Computed values

We ran a Pourbaix diagram (r²SCAN, with tabulated energies of ions and oxides) on tetragonal La15Pt44B16 (No. 123) (pH: 7) and found that its energy above the Pourbaix hull at pH = 7 and E = 0 V is 0.96 eV/atom, its mole fraction of constituent elements other than O and H leached or evolved as gas at 0 V, pH 7 is 41 % and its PBR based on oxygen-containing solid products (pH 7, 0 V) is 0.0. When tetragonal Sr2CuAl7 (No. 115) (pH: 7) is calculated with a Pourbaix diagram (r²SCAN, with tabulated energies of ions and oxides), the energy above the Pourbaix hull at pH = 7 and E = 0 V is 4.01 eV/atom and the mole fraction of constituent elements other than O and H leached or evolved as gas at 0 V, pH 7 is 20 %.